formula & symmetry & case & functional & remark & result & experimental value \\
\hline
cubic perovskite BaNbO3 & Pm-3m & - & PBEsol+DMFT & - & maximum dynamically screened moment of a d shell in the paramagnetic state 0.173 Bohr magnetons; maximum equal-time d-shell moment 1.488 Bohr magnetons; quasiparticle mass enhancement factor m*/m$_{b}$ 1.236 & - \\
Fe$_{2}$GaNi(100) slab & I4/mmm & 6.9 Å film & r²SCAN & - & electron work function 4.43 eV & - \\
Ca$_{2}$O$_{6}$RhZr & P2$_{1}$/c & - & HSE06 & - & calculated direct gap E$_{g}$^dir 1.54 eV & - \\
Pm-3m NbO(100) on Fm-3m Co2MnSn(100) & - & - & r²SCAN+rVV10 & - & work of separation 5.81 J/m²; shortest distance across the interface 1.97 Å; ΔΦ (film relative to the substrate) -0.920 eV & - \\
Mn$_{2}$RuSn & I$\bar{4}$m2 & - & r²SCAN & metallic, and in good metals electrons carry most of the heat & PBEsol Wiedemann-Franz electronic thermal conductivity κ$_{el}$ at room temperature 19 W/m-K; ratio of bulk to shear moduli (K/G) 1.89; longitudinal acoustic velocity 5.09 km/s; shear wave velocity 2.84 km/s; average sound speed v$_{avg}$ 3.16 km/s; Debye temperature 378 K; κ$_{L}$,min 0.97 W/m-K & - \\
B$_{4}$MgOs$_{3}$ & Cmcm & mobile holes (h⁺) & r²SCAN + spin-orbit coupling & The undoped crystal's own electrons and holes change the coefficient by 10 μV/K or more up to 10²¹ per cm³ at 300 K, up to 10²¹ at 600 K and up to 10²¹ at 900 K, and the second set's often at heavier doping and lower temperature too. Those values, of which some even have their sign reversed, hang on the overlap, and on giving electrons and holes the same relaxation time. r2SCAN can close a real gap. HSE06 gives these bands no gap & Seebeck coefficient α for a doping density of 1e+20/cm³ at 900 K 0 uV/K & - \\
AgAlO$_{4}$Zn$_{2}$ & I$\bar{4}$2m & - & HSE06 & - & calculated width of the largest electronic gap close to E$_{F}$ 1.917 eV; calculated energy gap between occupied and unoccupied states 1.917 eV & - \\
CsRb2Ag3P2 & R-3m & - & r²SCAN+rVV10 & - & E_above_hull 0.0 meV atom⁻¹; atomization energy per atom 2.79 eV per atom; ρ$_{calc}$ 5.02 g/cm3 & - \\
CoLa$_{3}$Ni & C2/m & - & r²SCAN & - & La 5d contribution to N(E$_{F}$) in states per eV per La atom 0.82; La 4f contribution to N(E$_{F}$) in states per eV per La atom 0.081; Co 3d contribution to N(E$_{F}$) in states per eV per Co atom 0.52; Ni 3d contribution to N(E$_{F}$) in states per eV per Ni atom 0.29 & - \\
amorphous zirconium yttrium oxide (Y/(Zr+Y) = 0.12) & - & - & r²SCAN+rVV10 & a learned potential made the glass; this method failed its lab check; its conductivities tend to be low & Allen-Feldman thermal conductivity at room temperature 1.08 W/m-K; thermal diffusivity D at room temperature 0.418 mm²/s & - \\
Al$_{3}$Ge$_{2}$RhY$_{3}$ & P$\bar{6}$2m & - & r²SCAN & - & B$_{0}$ 100 GPa & - \\
monolayer hafnium diselenide stacked on monolayer gallium selenide & - & - & r²SCAN+rVV10 & - & binding energy E$_{b}$ 12.94 meV/Å^2; van der Waals gap 3.51 Å; interface dipole 0.071 eV & - \\
Ge$_{2}$H$_{2}$Na$_{2}$O$_{8}$Sn & P$\bar{1}$ & - & HSE06 & - & calculated direct gap E$_{g}$^dir 4.86 eV; calculated E$_{gap}$ with SO coupling 4.84 eV; calculated smallest same-k valence-to-conduction gap with SOC 4.87 eV & - \\
AuPt$_{2}$Sn$_{4}$ & R$\bar{3}$m & - & r²SCAN & metallic, and in good metals electrons carry most of the heat & ratio of bulk to shear moduli (K/G) 3.80; longitudinal acoustic velocity 3.52 km/s; shear wave velocity 1.56 km/s; average sound speed v$_{avg}$ 1.76 km/s; Debye temperature 186 K; κ$_{L}$,min 0.47 W/m-K & - \\
TlBa2PaO6 & C2/m & - & r²SCAN & - & conduction-band effective mass 3.50 m0 & - \\
AlGaMo & P1 & - & r²SCAN & - & stiffness coefficient c$_{44}$ 76.4 GPa; stiffness coefficient c$_{55}$ 64.1 GPa; stiffness coefficient c$_{66}$ 92.9 GPa; stiffness coefficient c$_{14}$ 5.5 GPa; stiffness coefficient c$_{15}$ -15.8 GPa; stiffness coefficient c$_{16}$ -7.0 GPa & - \\
LaNi$_{9}$Y$_{2}$ & R$\bar{3}$m & - & r²SCAN & metallic, and in good metals electrons carry most of the heat & ratio of bulk to shear moduli (K/G) 2.50; longitudinal acoustic velocity 5.09 km/s; shear wave velocity 2.60 km/s; average sound speed v$_{avg}$ 2.91 km/s; Debye temperature 356 K; κ$_{L}$,min 0.96 W/m-K & - \\
Cu$_{3}$FeSe$_{4}$ & P$\bar{4}$3m & - & r²SCAN & - & stiffness coefficient c$_{11}$ 59.7 GPa; stiffness coefficient c$_{12}$ 22.6 GPa; stiffness coefficient c$_{44}$ 18.0 GPa & - \\
AsGa$_{2}$P & Pmc2$_{1}$ & - & r²SCAN+rVV10 & - & B$_{0}$ 82 GPa & - \\
C$_{2}$Cl$_{4}$S$_{2}$ & P2$_{1}$/c & - & rVV10 & - & lowest optical-branch frequency at the BZ center (negative for an imaginary mode) 13.41 cm-1 & - \\
Ni2CoSe4 & C2/m & - & r²SCAN & - & B$_{0}$ 84 GPa & - \\
gupeiite (Fe$_{3}$Si) & - & - & HSE06 & - & mean density of states in a window of roughly ±0.2 eV centred on E$_{F}$ 0.654 states/eV per atom; spin polarisation in the vicinity of the Fermi level -65.53 %; largest single-site spin moment (m$_{max}$) 2.937 Bohr magnetons & ordered moment = 1.35 μB (DO3 ordered, for Fe, polarized neutron diffraction) \\
ClGaS & R3m & - & r²SCAN+D3(BJ) & - & lowest optical-branch frequency at the BZ center (negative for an imaginary mode) 64.98 cm-1; mean κ$_{lat}$ (T = 300 K) 5.743 W/m-K; in-plane (⊥ c) lattice thermal conductivity at room temperature 7.830 W/m-K; mean κ$_{lat}$ of the monoisotopic crystal at room temperature 5.911 W/m-K & - \\
Pd2InTe & P21/c & - & r²SCAN & - & bare plasma frequency ω$_{pl}$ 3.09 eV; square root of the mean-square Fermi velocity 5.27 ×10⁵ m/s; electrical resistivity times electron MFP 28.6 ×10⁻¹⁶ Ω m²; min. plasma freq. 2.47 eV; maximum plasma frequency 3.98 eV; resistivity scaling figure of merit ρλ for the best axis 18.5 ×10⁻¹⁶ Ω m² & - \\